Simulation summary

r²SCAN run on La2Au4ZnAl3 (P-4m2) finished: plasma frequency = 4.16 eV, rms Fermi velocity = 4.75 ×10⁵ m/s, resistivity times mean free path = 14.6 ×10⁻¹⁶ Ω m², lowest plasma frequency = 2.47 eV, highest plasma frequency = 4.79 eV, resistivity times mean free path along best axis = 11.2 ×10⁻¹⁶ Ω m²
PBEsol+DMFT at 600 K with a fixed double counting run on MnCoAl5 (P4/mmm) finished: magnetic ions' share of the states at the poorer edge of the gap by DMFT, taken as 0 if there is no gap or a wide band sets it = 0.00 %
PET-OMat-S (machine-learned potential) run on RuCu (P4mm) finished: shear modulus (Hill average) = 85.22 GPa, Young's modulus (Hill average) = 222.5 GPa, elastic constant C11 = 315.4 GPa, elastic constant C12 = 125.4 GPa, elastic constant C13 = 160.0 GPa, elastic constant C33 = 213.8 GPa
Stillinger-Weber (force field) run on Hg6S3Se2Te (R3m) finished: elastic constant C44 = 18.02 GPa, Poisson's ratio (Hill average) = 0.348, longitudinal speed of sound in a polycrystal = 3.189 km/s, transverse speed of sound in a polycrystal = 1.538 km/s, elastic Debye temperature = 170.9 K
vdW-DF2 run on hexagonal Na3Sb finished: formation energy = -0.53 eV/atom [lab value: formation enthalpy -197.5 kJ/mol (298 K)]
r²SCAN run on SrCaHgSn (P4/nmm) finished: shear modulus = 28 GPa, Young's modulus = 68 GPa
r²SCAN run on La3BeCrS7 (P63), at 600 K finished: frequency below which heat is carried (50%) = 39 cm-1, frequency below which heat is carried (90%) = 155 cm-1
r²SCAN run on W3Hf deposited on a-SiO2 (remark: a learned potential made the glass) finished: effective work function = 3.937 eV, work function of the parted electrode = 3.758 eV, unrelaxed work of separation = 2.555 J/m²